DFT results

1. YPd2Sn (space group Fm-3m): PBEsol with the coupling to phonons Sommerfeld coefficient γ 10.64 mJ/(mol K²)
2. zinc-blende ZnSe: rSCAN theoretical band gap 1.9 eV [lab value: band gap 2.6 eV (cubic)]
3. Rb3V5O14 (space group P31m): DFT-HSE06 theoretical least direct gap 3.57 eV
4. Li2BaF4 (space group I-42d): DFT-r2SCAN density 3.80 g/cm³, energy above competing phases 109 meV/atom, cohesive energy 4.75 eV/atom
5. CuCr2Te2SeCl (space group Ima2): DFT-r2SCAN largest atomic moment 3.09 μB, magnetisation 0.42 T, size of the spin polarisation at Fermi level 55 %, lead of parallel spins over the best other order 15 meV per magnetic atom
6. AgSbI4 (space group P2/c): r²SCAN+rVV10 theoretical band gap 1.6 eV
7. CuFeO(SO4) (space group C2/c): r²SCAN+U largest atomic moment 3.43 μB, magnetisation 0.00 T, lead of parallel spins over the best other order -33.2 meV per magnetic atom
8. 2H-barium nickel trioxide: r²SCAN+rVV10 volume 13 Å³/atom [lab value: volume 13.20 Å³/atom (diffraction)]
9. Pd2BC2 (space group I4/mmm): DFT-PBEsol (remark: without LO-TO splitting) highest zone-center phonon 1541 cm-1
10. LiYS2 (space group R-3m): DD-r²SCANH with spin-orbit coupling theoretical band gap 3.5 eV
11. SnSe, doped with 10^20.4 cm⁻³ Na, grown at 700 °C with anion share 1: HSE (33% exact exchange) defect energies in mass action log10 of the holes per cm³ 20.39, log10 of the compensating charge per cm³ 18.4, log10 of the solubility per cm³ 20.11, supersaturation 0.135 eV
12. Sr2AuAs (space group Fm-3m): DFT-HSE06 volume 28 Å³/atom
13. RbNiO2 (space group I-42d): DFT-r2SCAN density 4.59 g/cm³, cohesive energy 4.02 eV/atom
14. chalcopyrite copper aluminium diselenide: DFT-r2SCAN electronic permittivity by r2SCAN 6.88 [lab value: electronic permittivity 6.3 (298 K, from refractive index squared)]
15. CuZnAsSe4 (space group I-4): r²SCAN+rVV10 bulk modulus 48 GPa
16. CsBeI3 (space group Immm): r²SCAN+rVV10 density 4.37 g/cm³, energy above competing phases -5 meV/atom, cohesive energy 2.95 eV/atom